We ran r2SCAN on V4Cr3Ru2 (space group P-3m1) and found that its highest spin moment in any atom-centred sphere is 2.23 μB. We ran r2SCAN+rVV10 on RbLiUSe3 (space group Cmcm) and found that its highest spin moment in any atom-centred sphere is 1.99 μB. We ran r2SCAN+rVV10 on Ba2N2S (space group C2/c) and found that its highest spin moment in any atom-centred sphere is 0.24 μB and its relative energy of the lowest-lying non-altermagnetic spin structure (lowest altermagnet taken as zero) is -55 meV per magnetic atom. When CoAuF5 (space group C2/c) is calculated with r2SCAN+U, the highest spin moment in any atom-centred sphere is 2.60 μB, the average spin splitting in the highest 1 eV of occupied states is 0.008 eV, the average spin splitting in the lowest 1 eV of unoccupied states is 0.023 eV and the relative energy of the lowest-lying non-altermagnetic spin structure (lowest altermagnet taken as zero) is 1.2 meV per magnetic atom. We ran r2SCAN+U on Ag2NiF4 (space group Pbam) and found that its highest spin moment in any atom-centred sphere is 1.74 μB, its average spin splitting in the highest 1 eV of occupied states is 0.009 eV, its average spin splitting in the lowest 1 eV of unoccupied states is 0.005 eV and its relative energy of the lowest-lying non-altermagnetic spin structure (lowest altermagnet taken as zero) is 0.2 meV per magnetic atom. We ran r2SCAN+rVV10 on CaMnSb2 (space group P4/nmm) and found that its highest spin moment in any atom-centred sphere is 4.08 μB. When NbMnB3 (space group Cmcm) is calculated with r2SCAN, the highest spin moment in any atom-centred sphere is 2.31 μB. We ran r2SCAN on EuAg2SnS4 (space group I222) and found that its highest spin moment in any atom-centred sphere is 6.90 μB. When WFeB (space group Pnma) is calculated with r2SCAN, the highest spin moment in any atom-centred sphere is 2.00 μB, the average spin splitting in the highest 1 eV of occupied states is 0.115 eV, the average spin splitting in the lowest 1 eV of unoccupied states is 0.072 eV, the maximum spin polarisation of the current is 10 % and the relative energy of the lowest-lying non-altermagnetic spin structure (lowest altermagnet taken as zero) is 7.8 meV per magnetic atom. Measurements on it find an ordered moment of 0.8 μB (for Fe, 8 K, neutron powder diffraction). When Rb2MnH5 (space group P4/mmm) is calculated with r2SCAN, the highest spin moment in any atom-centred sphere is 2.87 μB. We ran r2SCAN on Gd2O3 (space group R-3c) and found that its highest spin moment in any atom-centred sphere is 6.85 μB and its relative energy of the lowest-lying non-altermagnetic spin structure (lowest altermagnet taken as zero) is -2.1 meV per magnetic atom. We ran r2SCAN+U on BaSrMnWO6 (space group F-43m) and found that its highest spin moment in any atom-centred sphere is 4.20 μB.